First-principles data

Formula  Symmetry  System  experimental value  Method  Remark  Result
ScVO2(SeO3)2  P21/c  Si on V's site  -  hybrid DFT (HSE06)  -  ε(0/-1) − Ev 2.09 eV; Ec − ε(0/-1) 1.87 eV
GePd5Sn  P4/mmm, #123  -  -  PET-OMAD-S (machine-learned potential)  -  C44 69.14 GPa; Poisson's ratio (Voigt–Reuss–Hill average) 0.337; polycrystalline longitudinal sound velocity 4.722 km s⁻¹; transverse sound velocity vt of the polycrystalline aggregate 2.343 km s⁻¹; Debye temperature derived from elastic moduli 312.0 K
SrSn2F6  C2/c  electrons  -  r²SCAN + spin-orbit coupling  -  S (600 K, doping 1e+18 cm⁻³) -701 uV/K; S (600 K, doping 1e+19 cm⁻³) -503 uV/K; S (600 K, doping 1e+20 cm⁻³) -306 uV/K; S (600 K, doping 1e+21 cm⁻³) -121 uV/K
Cu2O  Pn-3m  Cl on O's site next to a vacancy of Cu  -  hybrid DFT (HSE06)  -  Eb (isolated defects minus complex) for Fermi level in the middle of the gap 1.99 eV
C2GeMo4Zn  P-6m2, #187  -  -  DFT (r2SCAN)  -  mean net atomic charge of Mo from Bader analysis 0.91 e; mean net atomic charge of Zn from Bader analysis -0.20 e; mean net atomic charge of Ge from Bader analysis -0.47 e; mean net atomic charge of C from Bader analysis -1.48 e
Cl6PaTl2  P21/c, #14  -  -  r²SCAN+rVV10  -  density of states effective mass for electrons 15 m_0; NC (300 K) 1.5e+21 cm⁻³; energy difference from the first conduction band to the next with the same spin 0.00 eV; hole DOS mass mdh 19 m_0; 300 K effective density of valence-band states NV 2e+21 cm⁻³; spacing between the uppermost valence band and the next one of like spin 2.59 eV
BiF6Tl  R-3, #148  (10-10) plane strained biaxially by +2.4%  -  DFT-PBEsol  -  lowest ω_opt(Γ) (< 0 if imaginary) 56.44 cm⁻¹; average ε∞ 3.119; static refractive index n(0) averaged over directions 1.766
CuNaTe3Zr  Pnma, #62  -  -  r²SCAN+D3(BJ)  -  calculated Eg 0.22 eV
BaInIrZn2  P4/mmm, #123  -  -  DFT (r2SCAN)  -  imaginary dielectric function ε2 (interband only) at 0.5 eV 2.2; imaginary dielectric function ε2 (interband only) at 0.75 eV 1.9; imaginary dielectric function ε2 (interband only) at 1 eV 2.9; imaginary dielectric function ε2 (interband only) at 1.25 eV 5.7; imaginary dielectric function ε2 (interband only) at 1.5 eV 6.8; imaginary dielectric function ε2 (interband only) at 2 eV 9.3
K3NaSe8Sn3  P4/nbm, #125  -  -  DFT (LDA)  -  average volume per atom 28.0 Å³/atom
Na2OSb2Sc2  I4/mmm, #139  -  -  DFT (r2SCAN)  -  density of states at the Fermi level with spin-orbit coupling 0.05 per eV per atom
orthorhombic platinum monosilicide  Pnma, #62  (100) plane strained biaxially by -1.5%  -  DFT (r2SCAN)  -  lowest ω_opt(Γ) (< 0 if imaginary) -26.15 cm⁻¹
V3Au2  I4/mmm  dilute Cr solute  -  DFT (r2SCAN)  it replaces Au  ΔH_soln (at solute saturation) 0.57 eV; solute relaxation volume -1.6 Å³ per solute atom; solute magnetic moment 3.6 μB
CdCu2O4  I41/a, #88  300 K  -  DFT (r2SCAN)  -  cutoff frequency for 50% of the phonon heat transport in 100 nm grains 77 cm⁻¹; cutoff frequency for 90% of the phonon heat transport in 100 nm grains 224 cm⁻¹
CaGeMg  Pnma, #62  boron dopant on a germanium site (B_Ge)  -  r²SCAN with HSE06 band edges  -  ε(0/-1) − Ev 0.01 eV; Ec − ε(0/-1) 0.28 eV
CaMnSnO4  Imma  -  -  r²SCAN+U  -  hull distance 52 meV per atom; theoretical density 4.81 g cm⁻³; heat of formation with spin-orbit effects included -2.357 eV per atom
Co2FeHf2  Immm, #71  -  -  DFT (r2SCAN)  -  average volume per atom 15.2 Å³/atom
IrCuGa4  I422  -  -  DFT-PBEsol  without LO-TO splitting  top zone-centre optical mode 286 cm⁻¹
AuNiSn4  P4/mmm, #123  -  -  DFT (r2SCAN)  -  phonon-limited in-plane resistivity ρab at 300 K 13.89 micro-ohm cm; phonon resistivity ρph parallel to c at T = 300 K 14.77 micro-ohm cm; λ 0.499; mean free path of electrons at 300 K 8.437 nm
C7H11NOS  P-1, #2  -  -  hybrid DFT (HSE06)  -  calculated Eg 5.21 eV
CInYb3  Pm-3m, #221  -1.5% uniaxial strain parallel to [111]  -  DFT-PBEsol  doubtful: two programs disagree under PBEsol  average volume per atom 23.8 Å³/atom
CeLaSSe2  Cmcm, #63  -  -  r²SCAN+rVV10  -  magnetic moment 0.20 μB per atom
AgInS4Zr  Imma, #74  -  -  DFT (r2SCAN)  -  main component Vzz of the EFG tensor at Ag 1.53 ×10²¹ V/m²; η of the EFG at Ag 0.49; main component Vzz of the EFG tensor at In 9.08 ×10²¹ V/m²; η of the EFG at In 0.32; size of the In NMR quadrupolar coupling CQ 170 MHz; maximum indium nuclear quadrupole resonance (NQR) frequency 28.0 MHz
AlPt2  I4/mmm, #139  -  AlPt2 (Pmma): formation enthalpy -264 kJ/mol (quoted from the de Boer 1988 and Pretorius 1991 compilations)  DFT-PBEsol  -  formation energy -0.81 eV per atom